Sr₂Al₃Ge₄ (strontium aluminum germanide) [Cmce]; DFT (r2SCAN); energy above hull 137 meV/atom; cohesive energy 3.69 eV/atom; states at Fermi level 0.32 per eV per atom; unenhanced Sommerfeld coefficient 6.75 mJ/(mol K²); density 4.75 g/cm³
Ba₂SrGe₂ (barium strontium germanide) [Immm]; DFT (r2SCAN); energy above hull 96 meV/atom; cohesive energy 3.31 eV/atom; states at Fermi level 0.11 per eV per atom; unenhanced Sommerfeld coefficient 1.30 mJ/(mol K²); density 4.76 g/cm³
W3Cr [Cmmm]; PBEsol+DMFT; electronic heat capacity coefficient γ 6.208 mJ/(mol K²)
Ti-V compound TiV₂ [I4/mmm]; PBEsol+DMFT; electronic heat capacity coefficient γ 13.449 mJ/(mol K²)
GaAl5P3Bi3 [Pmm2]; DFT (r2SCAN); lowest optical phonon at the zone centre (negative if imaginary) 29.94 cm⁻¹; mean linear thermal expansion coefficient at 300 K 4.206 10⁻⁶/K; mean Grüneisen parameter at 300 K 0.554; heat capacity at constant pressure at 300 K 267.1 J/(mol K); entropy at 298.15 K 367.2 J/(mol K)
Sc₃Hf₃NbN₈ (scandium hafnium niobium nitride) [R3̄m]; DFT (r2SCAN); energy above hull 75 meV/atom; cohesive energy 6.95 eV/atom; states at Fermi level 0.16 per eV per atom; unenhanced Sommerfeld coefficient 5.5 mJ/(mol K²); density 8.08 g/cm³; formation energy with spin-orbit coupling -1.884 eV/atom
BiCoSe₂ (bismuth cobalt selenide) [R3̄m]; DFT (r2SCAN); energy above hull 69 meV/atom; cohesive energy 3.29 eV/atom; states at Fermi level 0.16 per eV per atom; unenhanced Sommerfeld coefficient 1.52 mJ/(mol K²); density 7.84 g/cm³; formation energy with spin-orbit coupling -0.266 eV/atom
NbNiAs₂ (niobium nickel arsenide) [Pnma]; PBEsol+DMFT at 600 K with a fixed double counting; magnetic ions' share of the states at the poorer edge of the gap by DMFT, taken as 0 if there is no gap or a wide band sets it 0.00 %; electronic heat capacity coefficient by DMFT 4.04 mJ/(mol K²)
Y5Rh2Au2 [Cmce]; DFT (r2SCAN); energy above hull 27 meV/atom; cohesive energy 5.08 eV/atom; states at Fermi level 0.72 per eV per atom; unenhanced Sommerfeld coefficient 15.39 mJ/(mol K²); density 8.12 g/cm³; formation energy with spin-orbit coupling -0.836 eV/atom
Ir-Co-Pt compound IrCo₄Pt₂ [R3m]; PBEsol+DMFT; electronic heat capacity coefficient γ 104.02 mJ/(mol K²)
ZrB₁₂ (zirconium boride) [Fm3̄m]; DFT (r2SCAN); volume at 300 K 7.88 Å³/atom; density at 300 K 3.58 g/cm³; static bulk modulus 239 GPa; bulk modulus at 0 K 231 GPa; bulk modulus at 300 K 229 GPa; heat capacity at constant pressure at 300 K 169 J/(mol K); vs measured: volume 7.82 Å³/atom (293 K, diffraction), density 3.63 g/cm³ (cubic), bulk modulus 234 GPa (from elastic constants measured at low temperature), heat capacity 116 J/(mol K) (UB12 type)
Ca3Zn4Al2 [C2/m]; DFT (r2SCAN); energy above hull 21 meV/atom; cohesive energy 2.46 eV/atom; states at Fermi level 0.43 per eV per atom; unenhanced Sommerfeld coefficient 9.09 mJ/(mol K²); density 3.70 g/cm³
Hf-Ti-Sn compound HfTi₂Sn [P4/mmm]; DFT (r2SCAN); energy above hull 41 meV/atom; cohesive energy 5.04 eV/atom; states at Fermi level 0.96 per eV per atom; unenhanced Sommerfeld coefficient 9.08 mJ/(mol K²); density 8.48 g/cm³; formation energy with spin-orbit coupling -0.294 eV/atom
V8O [P42/mnm]; r²SCAN, quasi-harmonic to first order, at constant pressure, with the electrons' part, if any; heat capacity at constant pressure at 300 K by r2SCAN 202.5 J/(mol K)
Ba-Mg-Zn-Ga compound BaMgZnGa₂ [I4̄m2]; DFT (r2SCAN); energy above hull 31 meV/atom; cohesive energy 2.55 eV/atom; states at Fermi level 0.39 per eV per atom; unenhanced Sommerfeld coefficient 4.65 mJ/(mol K²); density 5.14 g/cm³
Hf₂ZrN (hafnium zirconium nitride) [Cmmm]; DFT (r2SCAN); isochoric heat capacity (50 K) 24.0 J/(mol K); isochoric heat capacity (100 K) 54.0 J/(mol K); isochoric heat capacity (200 K) 77.6 J/(mol K); isochoric heat capacity (298 K) 87.2 J/(mol K); isochoric heat capacity (600 K) 96.0 J/(mol K); isochoric heat capacity (1000 K) 98.4 J/(mol K)
Pd₃BiSb (palladium bismuth antimonide) [C2/m]; DFT (r2SCAN); energy above hull 83 meV/atom; cohesive energy 3.73 eV/atom; states at Fermi level 0.40 per eV per atom; unenhanced Sommerfeld coefficient 4.70 mJ/(mol K²); density 11.02 g/cm³; formation energy with spin-orbit coupling -0.272 eV/atom
Pd2AsSe3 [C2/m]; DFT (r2SCAN); energy above hull 99 meV/atom; cohesive energy 3.36 eV/atom; states at Fermi level 0.36 per eV per atom; unenhanced Sommerfeld coefficient 5.04 mJ/(mol K²); density 7.31 g/cm³
PdAu2Bi [F-43m]; DFT (r2SCAN); energy above hull 122 meV/atom; cohesive energy 3.33 eV/atom; states at Fermi level 0.24 per eV per atom; unenhanced Sommerfeld coefficient 2.32 mJ/(mol K²); density 15.21 g/cm³; formation energy with spin-orbit coupling 0.040 eV/atom
Ti-Co compound TiCo₃ [I4/mmm], (100) surface, 3.6 Å thick; PBEsol+DMFT; electronic heat capacity coefficient γ 51.12 mJ/(mol K²)
Nb-Mn-Rh compound Nb₄MnRh₅ [P4/mmm]; DFT (r2SCAN); energy above hull 11 meV/atom; cohesive energy 6.06 eV/atom; states at Fermi level 0.77 per eV per atom; unenhanced Sommerfeld coefficient 18.2 mJ/(mol K²); density 10.21 g/cm³
BaCr2O4 [Pmmn]; r²SCAN+U; vibrational entropy (50 K) 9.8 J/(mol K); vibrational entropy (100 K) 30.8 J/(mol K); vibrational entropy (200 K) 81.9 J/(mol K); vibrational entropy (298 K) 128.8 J/(mol K); vibrational entropy (600 K) 233.8 J/(mol K); vibrational entropy (1000 K) 319.2 J/(mol K)
Co-Au-Ag-Sn compound CoAuAgSn₂ [P3m1], (112̄0) surface, 8.7 Å thick; PBEsol+DMFT; electronic heat capacity coefficient γ 17.460 mJ/(mol K²)
Y-Co-Ga compound Y₂CoGa₈ [P4/mmm]; DFT (r2SCAN); vibrational entropy (50 K) 44 J/(mol K); vibrational entropy (100 K) 143 J/(mol K); vibrational entropy (200 K) 298 J/(mol K); vibrational entropy (298 K) 400 J/(mol K); vibrational entropy (600 K) 587 J/(mol K); vibrational entropy (1000 K) 726 J/(mol K)
CaRh₆Sn₃Si (calcium rhodium tin silicide) [P6̄m2]; DFT (r2SCAN); energy above hull 0.0 meV/atom; cohesive energy 5.12 eV/atom; states at Fermi level 0.52 per eV per atom; unenhanced Sommerfeld coefficient 13.4 mJ/(mol K²); density 9.18 g/cm³; formation energy with spin-orbit coupling -0.648 eV/atom
Nb-Ni-Pd compound NbNi₅Pd₃ [Imm2], in the NbPd₃Au₅ lattice; PBEsol+DMFT; electronic heat capacity coefficient γ 110.25 mJ/(mol K²)
Mn-Ir-Pt compound Mn₂IrPt₉ [P4/mmm]; DFT (r2SCAN); energy above hull 47 meV/atom; cohesive energy 5.70 eV/atom; states at Fermi level 0.94 per eV per atom; unenhanced Sommerfeld coefficient 26.5 mJ/(mol K²); density 18.98 g/cm³; formation energy with spin-orbit coupling -0.292 eV/atom
LiNb₃O₈ (lithium niobium oxide) [C2/c]; DFT (r2SCAN); vibrational entropy (50 K) 11 J/(mol K); vibrational entropy (100 K) 47 J/(mol K); vibrational entropy (200 K) 137 J/(mol K); vibrational entropy (298 K) 217 J/(mol K); vibrational entropy (600 K) 395 J/(mol K); vibrational entropy (1000 K) 540 J/(mol K)
Ca-Pt-Ag compound Ca₆PtAg [Amm2]; DFT (r2SCAN); energy above hull 12 meV/atom; cohesive energy 3.03 eV/atom; states at Fermi level 0.71 per eV per atom; unenhanced Sommerfeld coefficient 13.36 mJ/(mol K²); density 3.47 g/cm³; formation energy with spin-orbit coupling -0.390 eV/atom
SrAg₂SiS₄ [I222]; DFT (r2SCAN); vibrational entropy (50 K) 50.4 J/(mol K); vibrational entropy (100 K) 116.8 J/(mol K); vibrational entropy (200 K) 215.2 J/(mol K); vibrational entropy (298 K) 284.0 J/(mol K); vibrational entropy (600 K) 415.2 J/(mol K); vibrational entropy (1000 K) 515.2 J/(mol K)
ZrIr2Pd [P4/mmm]; PBEsol+DMFT; electronic heat capacity coefficient γ 6.736 mJ/(mol K²)
V2RuPt8 [C2/m]; DFT (r2SCAN); energy above hull 65 meV/atom; cohesive energy 5.89 eV/atom; states at Fermi level 0.87 per eV per atom; unenhanced Sommerfeld coefficient 22.7 mJ/(mol K²); density 17.99 g/cm³; formation energy with spin-orbit coupling -0.325 eV/atom